Computed values

r2SCAN+U run on NiAu2GaO6 (C2/c) finished: vibrational free energy at 50 K = 69 meV per atom, vibrational free energy at 100 K = 68 meV per atom, vibrational free energy at 200 K = 59 meV per atom, vibrational free energy at 298 K = 42 meV per atom, vibrational free energy at 600 K = -43 meV per atom, vibrational free energy at 1000 K = -211 meV per atom
DFT (r2SCAN) run on AlZn7La2 (P-4m2, tetragonal) finished: volume-normalised absorption cross-section of a small spherical particle in water over 400–700 nm = 19 μm²/μm³, volume-normalised absorption cross-section of a small spherical particle in water over 700–1350 nm = 6.3 μm²/μm³
DFT (r2SCAN) run on MgNi5P2 (Immm) (remark: metallic, and in good metals electrons carry most of the heat) finished: bulk/shear modulus ratio = 2.40, longitudinal speed of sound = 6.27 km s⁻¹, speed of sound (transverse waves) = 3.24 km s⁻¹, mean sound velocity vm = 3.63 km s⁻¹, Debye characteristic temperature = 471 K, minimum lattice thermal conductivity = 1.3 W m⁻¹ K⁻¹
hybrid DFT (HSE06) run on InMgErS4 (Imma, orthorhombic) (remark: 4f levels left out) finished: theoretical bandgap energy = 1.7 eV
DFT (r2SCAN) run on Pt2Ni8Sb (C2/m, monoclinic) finished: average Bader charge of Ni = 0.10 e, average Bader charge of Pt = -0.55 e, average Bader charge of Sb = 0.32 e
r2SCAN+rVV10 run on MoMgPoO6 (P21212, orthorhombic) finished: electron effective mass me* along the a direction = 0.97 m0, me* along b = 1.3 m0, electron mass parallel to the c-axis = 12 m0
r2SCAN+rVV10 run on Ta5N6(0001)/calcium metaantimonate (11-20) junction, coincidence cell 3 finished: shortest interatomic distance across the interface = 2.02 Å, interface dipole barrier = -0.430 eV
DFT (PBEsol) run on zircon-type lutetium(III) phosphate finished: lowest Γ-point phonon frequency excluding acoustic modes (imaginary reported as negative) = 114.5 cm⁻¹, average κL at 300 K = 13.77 W m⁻¹ K⁻¹, κph(300 K) perpendicular to the c axis = 12.50 W m⁻¹ K⁻¹, lattice thermal conductivity parallel to c (300 K) = 16.30 W m⁻¹ K⁻¹, average lattice thermal conductivity of the isotopically pure crystal at 300 K = 13.79 W m⁻¹ K⁻¹; vs expt.: thermal conductivity 11.97 W/(m K) (polycrystal, 98% dense, 293 K, from thermal diffusivity and specific heat)
DFT (r2SCAN) run on ZrV2Se4 (Cm) finished: shear modulus G = 42.0 GPa, E-modulus = 104 GPa, Poisson coefficient = 0.23, ρ_calc = 5.71 g/cm³, modulus of hydrostatic compression = 64.7 GPa, AU = 0.27
DFT (r2SCAN) run on AuGe (Fddd) finished: real part of the dielectric function at 633 nm = -24, ε″(633 nm) = 22
r2SCAN+rVV10 run on La3RuBr3 (I4132) finished: shortest La–Ru bond length = 2.84 Å, shortest La–Br bond length = 3.15 Å
DFT (r2SCAN) run on Zr2BaF11 (Ibam, orthorhombic) finished: mean Bader atomic volume of barium = 24.4 Å³, mean Bader atomic volume of zirconium = 9.8 Å³, mean Bader atomic volume of fluorine = 15.9 Å³
DFT (r2SCAN) run on Au2CaP (Cm, monoclinic) finished: Drude plasma frequency = 3.49 eV, root-mean-square Fermi velocity = 4.82 ×10⁵ m/s, product of resistivity and mean free path = 20.9 ×10⁻¹⁶ Ω m², minimum unscreened plasma frequency = 2.68 eV, Drude plasma energy (maximum over directions) = 4.50 eV, ρλ product along the best axis = 14.2 ×10⁻¹⁶ Ω m²
DFT (r2SCAN) run on Ti3SiB5 (Cmcm, orthorhombic) finished: ρ_calc = 4.45 g/cm³, energy above the convex hull of competing phases = 60 meV per atom, cohesive energy Ec = 6.48 eV per atom, D(EF) = 0.22 per eV per atom
DFT (r2SCAN) run on ZnPt5As (P4/mmm, tetragonal) finished: volume per atom = 16 A^3/atom
r2SCAN+rVV10 run on Hf2Te(001)/Ba2NF(01-12) junction (remark: this method failed a lab check: work of separation) finished: work of separation = 0.50 J m⁻²
DFT (r2SCAN) run on CuNbSc (P4/nmm, tetragonal) finished: CIELAB lightness = 78, a* coordinate in CIELAB color space = 2, colour coordinate b* = 1, C* value in CIELAB color space = 2
DFT (r2SCAN) run on Rh2SbAs (Pmn21) finished: formation enthalpy = -0.5 eV per atom
DFT (r2SCAN) run on Ag2Zr3OF12 (R-3m) finished: mean Bader atomic volume of silver = 19.5 Å³, mean Bader atomic volume of zirconium = 9.3 Å³, mean Bader atomic volume of oxygen = 12.7 Å³, mean Bader atomic volume of fluorine = 12.4 Å³
DFT (r2SCAN) run on Fe4HfSc (F-43m, cubic) finished: orbital-resolved DOS at EF for Sc 3d (eV⁻¹ per Sc atom) = 0.18, orbital-resolved DOS at EF for Hf 5d (eV⁻¹ per Hf atom) = 0.27, orbital-resolved DOS at EF for Fe 3d (eV⁻¹ per Fe atom) = 0.28
r2SCAN+rVV10 with dielectric-dependent hybrid r2SCAN band edges run on zinc tin antimonide (100) on a cubic cadmium selenide (100) substrate, coincidence cell 3 (remark: not checked against measurements) finished: Ev(film) - Ev(substrate) = 1.95 eV, Ec(film) - Ec(substrate) = 0.51 eV
DFT (PBEsol) run on ZnMg4O5 (I4/m, tetragonal), +0.5% biaxial strain in the (100) plane finished: lowest Γ-point phonon frequency excluding acoustic modes (imaginary reported as negative) = 189.6 cm⁻¹, average κL at 300 K = 16.46 W m⁻¹ K⁻¹, κph(300 K) perpendicular to the c axis = 16.33 W m⁻¹ K⁻¹, lattice thermal conductivity parallel to c (300 K) = 16.72 W m⁻¹ K⁻¹, average lattice thermal conductivity of the isotopically pure crystal at 300 K = 16.93 W m⁻¹ K⁻¹
DFT (r2SCAN) run on Li4Pu3AsS8 (R-3m) finished: convex hull distance ΔE_hull = 56 meV per atom, cohesive energy Ec = 4.23 eV per atom, ρ_calc = 5.49 g/cm³, SOC-corrected formation energy = -1.554 eV per atom
CHGNet 0.3.0 (machine-learned potential) run on MgCN2 (R-3m) finished: volume per atom = 11 A^3/atom
DFT (r2SCAN) run on IrSc6Sb2 (P-62m, hexagonal), 121Sb Mössbauer spectroscopy finished: antimony isomer shift referenced to InSb = 1.82 mm/s, Mössbauer quadrupole coupling of antimony = 0.24 mm/s, Vzz at the Sb nucleus = -0.54 ×10²¹ V/m², (Vxx − Vyy)/Vzz at the Sb site = 0.00
DFT (r2SCAN) run on Zn2Ca2Ge (C2/m, monoclinic) finished: real part of the dielectric function at 633 nm = 1.8, ε″(633 nm) = 16
r2SCAN+rVV10 run on TiY3Rb3S8 (R-3m, rhombohedral) finished: mean Bader atomic volume of rubidium = 27.3 Å³, mean Bader atomic volume of yttrium = 14.4 Å³, mean Bader atomic volume of titanium = 9.3 Å³, mean Bader atomic volume of sulfur = 32.3 Å³
HSE06+D3(BJ) run on ZrTeSe4 (C2/m) finished: theoretical bandgap energy = 0.8 eV
DFT (PBEsol) run on Zn7HgS4Se4 (P3m1, trigonal) finished: incompressibility = 68 GPa
r2SCAN+rVV10 shifted to the HSE06 gap run on ThGeS4 (I41/amd, tetragonal) finished: refractive index for 589 nm light polarised normal to the c axis = 2.59, nc(589 nm) = 3.05
r2SCAN with hybrid band edges run on amorphous Al0.5Si0.5O0.7N0.7/silicon (remark: a learned potential made the glass; this method failed its lab check) finished: electron tunneling barrier = 1.445 eV, hole tunneling barrier = 3.295 eV
HSE06+BSE run on 2H-barium nickel trioxide (P63/mmc, hexagonal), +1% biaxial strain in the (11-20) plane finished: E_opt (first bright exciton) = 2.775 eV